Computed values

Formula  Space group  Case  Method  Remark  Result  lab value
Ce2 Cs3 Pu1 Te6  C2/m, No. 12  -  r2SCAN+rVV10  -  separation of the two highest valence bands in the VBM spin channel 0.00 eV; energy separation between the spin-up and spin-down valence-band maxima 0.83 eV  -
P-3m1 CaI2(0001) on I4/m Ga2Te5(100)  -  -  r2SCAN+rVV10  -  work of separation 0.129 J m⁻²; shortest distance across the interface 3.90 angstrom; interface dipole potential -0.0928 eV  -
Cr2 H6 In3 O14 Rb1  R$\bar{3}$m, No. 166  mobile electrons  r2SCAN+SOC  The electrons are so heavy that they may hop rather than move in bands, which the calculation assumes  Seebeck coefficient at 600 K and a carrier concentration of 1e+18 cm⁻³ -818 μV/K; Seebeck coefficient at 600 K and a carrier concentration of 1e+19 cm⁻³ -619 μV/K; Seebeck coefficient at 600 K and a carrier concentration of 1e+20 cm⁻³ -421 μV/K; Seebeck coefficient at 600 K and a carrier concentration of 1e+21 cm⁻³ -221 μV/K  -
Al1 B2 Mo2  P4/mbm, No. 127  -  DFT-r2SCAN  -  interband contribution to ε$_2$ at 3 eV 26; interband contribution to ε$_2$ at 5 eV 11  -
O1 Zr3  R$\bar{3}$c, No. 167  neutral O-site vacancy, O-rich  DFT-r2SCAN  -  energy of formation with atoms fixed at their unrelaxed positions 6.17 eV; Δμ$_{tot}$ 0.0 μ_B  -
norsethite barium magnesium carbonate  R$\bar{3}$m, No. 166  mobile electrons  r2SCAN+SOC  -  max. power factor/τ (Seebeck magnitude ≥ 100 μV/K, T = 300 K) 6.1 ×10¹⁰ W/(m K² s)  -
C5H4CoNO3P  P21/c, #14  -  r2SCAN+rVV10 shifted to the HSE06 gap  -  principal refractive index at 589 nm (50° from a) 1.61; n (λ = 589 nm, E at 22° to c) 1.84; RI at 589 nm (along b) 1.86  -
As1 Cu1 Ga2 Se2  I$\bar{4}$m2, No. 119  holes  r2SCAN+SOC  The undoped crystal's own electrons and holes change the coefficient by 10 μV/K or more up to 10¹⁸ per cm³ at 300 K, up to 10¹⁹ at 600 K and up to 10²⁰ at 900 K, and the second set's often at heavier doping and lower temperature too. Those values, of which some even have their sign reversed, hang on the gap, and on giving electrons and holes the same relaxation time. r2SCAN usually makes a gap too narrow. HSE06 gives these bands a gap of 0.82 eV  highest power factor normalised by the relaxation time at 300 K 11 ×10¹⁰ W/(m K² s); highest power factor normalised by the relaxation time at 600 K 35 ×10¹⁰ W/(m K² s); highest power factor normalised by the relaxation time at 900 K 59 ×10¹⁰ W/(m K² s)  -
zinc-blende cadmium(II) selenide  -  -2.4% strain applied along the [111] axis  PET-OMat-S (machine-learned potential)  -  κ$_l$,avg (300 K) 9.241 W/(m K); κ$_L$ perpendicular to c at 300 K 9.428 W/(m K); κ$_L$,c(300 K) 8.867 W/(m K); average κ$_L$ at 300 K (isotopically pure) 9.521 W/(m K)  CdSe (hexagonal, P63mc): thermal conductivity = 6.9 W/(m K) (single crystal, along c, undoped); unstrained CdSe (P63mc): thermal conductivity = 7.2 W/(m K) (polycrystal, 295 K, less the electrons' part, laser flash); unstrained CdSe (hexagonal, point group 6mm, P63mc): thermal conductivity = 6.2 W/(m K) (single crystal, in the basal plane, 293 K)
Br5 Cl1 Cs2 Li4  I$\bar{4}$2m, No. 121  0.5 GPa  HSE06+BSE  -  E$_b$ (lowest direct exciton) 0.724 eV; lowest optically allowed excitonic transition energy 5.198 eV; refractive index at 589 nm including excitonic effects 1.846  -
amorphous Al67Si18Bi15 oxide  -  -  r2SCAN+rVV10  a learned potential made the glass  average BEC of Al 2.80 e; average BEC of Bi 3.89 e; average BEC of O -1.92 e; average BEC of Si 3.20 e  -
AgCuGa2Se4  I-4  -  r2SCAN+SOC  The undoped crystal's own electrons and holes change the coefficient by 10 μV/K or more up to 10¹⁸ per cm³ at 600 K and up to 10¹⁹ at 900 K, and the second set's often at heavier doping and lower temperature too. Those values, of which some even have their sign reversed, hang on the gap, and on giving electrons and holes the same relaxation time. r2SCAN usually makes a gap too narrow. HSE06 gives these bands a gap of 1.28 eV  undoped thermopower at 300 K with ∇T along a -752 μV/K; undoped thermopower at 600 K with ∇T along a -373 μV/K; undoped thermopower at 900 K with ∇T along a -249 μV/K; intrinsic Seebeck coefficient along the c axis at 300 K -610 μV/K; intrinsic Seebeck coefficient along the c axis at 600 K -355 μV/K; intrinsic Seebeck coefficient along the c axis at 900 K -244 μV/K  -
C$_{14}$H$_{14}$Br$_2$O$_2$Se  P$\bar{1}$, No. 2  -  r2SCAN+rVV10  -  electric field gradient (EFG) V$_{zz}$ at selenium nuclei -33.7 ×10²¹ V/m²; asymmetry parameter η of the Se EFG tensor 0.77  -
Ba2 O7 Ta2  Cmcm, No. 63  -  DFT-r2SCAN  -  Ba phonon band center 112 1/cm; Ta phonon band center 176 1/cm; O phonon band center 419 1/cm  -
Ti8Pd3Ag  P4/mmm  -  DFT-r2SCAN  -  unscreened plasma frequency 3.83 eV; square root of the mean-square Fermi velocity 3.90 ×10⁵ m/s; figure of merit ρ$_{0λ}$ 13.8 ×10⁻¹⁶ Ω m²; lowest plasma frequency ω$_p$ 2.79 eV; max. plasma freq. 4.26 eV; electrical resistivity times electron mean free path (ρ·λ) for transport along the best axis 11.1 ×10⁻¹⁶ Ω m²  -
Ni2 Pd1 Pt1 Si2  P3m1, No. 156  -  DFT-r2SCAN  -  lattice parameter a 3.842 angstrom; c 6.281 angstrom; D$_{calc}$ 9.823 g cm⁻³; average nearest-neighbour interatomic distance 2.310 angstrom  -
Cs3Bi2Br9  P-3m1  -1.5% biaxial strain in the (0001) plane  DFT-HSE06  -  lattice parameter a 8.028 angstrom; c 10.14 angstrom; D$_{calc}$ 4.506 g cm⁻³; average nearest-neighbour interatomic distance 3.061 angstrom; shortest bond length from Br to its first coordination sphere 2.729 angstrom; largest Br–ligand distance in the first coordination shell 2.992 angstrom  unstrained Cs3Bi2Br9 (P-3m1): density = 4.65 g/cm³; unstrained Cs3Bi2Br9 (layered vacancy-ordered perovskite, P-3m1): a = 7.967, c = 9.842 Å (300 K, powder XRD)
Ag1 Bi2 O6 Pd1  R3, No. 146  -  DFT-HSE06  -  computed VBM–CBM gap 0.55 eV  -
Bi1 Cu3 S4  I$\bar{4}$2m, No. 121  -  DFT-PBEsol  -  DOS near E$_F$ (about ±0.2 eV) 0.615 states/eV per atom  -
O6 Pb1 Se2  P2$_1$/c, No. 14  -  DFT-r2SCAN  -  O 2p electron count per atom (filled states) 4.8; occupied O 2p band center relative to the valence band maximum -2.43 eV  -
K2Se  Pnma  -  r2SCAN+rVV10 shifted to the HSE06 gap  -  index of refraction for a-polarized light (589 nm) 1.99; RI at 589 nm (along b) 1.98; refractive index n in the crystallographic c direction at λ = 589 nm 2.00  -
Br6 Ca1 Ce1 Rb1  P$\bar{3}$1c, No. 163  -  r2SCAN+U  -  conduction-band density-of-states effective mass 32 mₑ; effective DOS N$_c$ (T = 300 K) 4.5e+21 cm^-3; energy offset of the next same-spin conduction band 0.00 eV; energy distance to the bottom of the conduction band of opposite spin 0.86 eV; hole DOS mass m$_{dh}$ 22 mₑ; effective DOS N$_v$ (T = 300 K) 2.7e+21 cm^-3  -
Co1 Rh1 Sr2  R3m, No. 160  -  DFT-r2SCAN  -  K$_0$ 27 GPa  -
KCd2AcF8  I-4m2  -  DFT-r2SCAN  -  energy separation between the two highest valence bands 0.00 eV  -